Experiment gives Cs4Fe3F10 (Cmce, Z = 4, diffraction) a cell volume V of 1299 Å³.